Computed values

Task: estimate the HSE06 result for tetragonal Ag2PbSiO4 (space group I-4) (at 4 GPa).
Answer: theoretical band gap Eg 2.59 eV

Task: estimate the r2SCAN result for monoclinic Sc-Rh-Au compound ScRhAu4 (space group C2/m).
Answer: theoretical band gap Eg 0.00 eV

Task: estimate the revPBE0 result for monoclinic strontium lead oxide Sr2PbO4 (space group P2_1/m).
Answer: theoretical band gap Eg 3.95 eV
In the lab, Sr2PbO4 (Pbam) shows an optical gap of 1.75 eV (roughly, at room temperature, by diffuse reflectance, on a powder).

Task: estimate the HSE06 result for RbNiPdF6 (space group C2).
Answer: theoretical band gap Eg 2.82 eV

Task: estimate the r2SCANh result for rhombohedral yttrium aluminum oxide Y3AlO6 (space group R-3).
Answer: theoretical band gap Eg 6.16 eV

Task: estimate the HSE06 result for tetragonal potassium strontium ruthenium oxide K2SrRu2O7 (space group I4/mmm).
Answer: theoretical band gap Eg 1.87 eV

Q: What does HSE06 give for orthorhombic LaAsS (space group Pnma)?
A: The theoretical band gap Eg is 0.00 eV.

Q: What does MGGAC give for monoclinic HgZn2SSe2 (space group Cm)?
A: The theoretical band gap Eg is 1.60 eV.

Q: What does HSE06 give for La2FeCrO6 (space group P21/c)?
A: The theoretical band gap Eg is 3.18 eV.

Q: What does LDA+SOC give for hexagonal sodium niobium sulfide NaNbS2 (space group P-6m2)?
A: The theoretical band gap Eg is 0.40 eV.

Q: What does r2SCAN give for orthorhombic Ho-Pd-Sn compound HoPdSn (space group Pnma) (remark: 4f levels left out)?
A: The theoretical band gap Eg is 0.00 eV.

Q: What does r2SCAN give for tetragonal Ti-Pd-Pt compound TiPdPt6 (space group P4/mmm)?
A: The theoretical band gap Eg is 0.00 eV.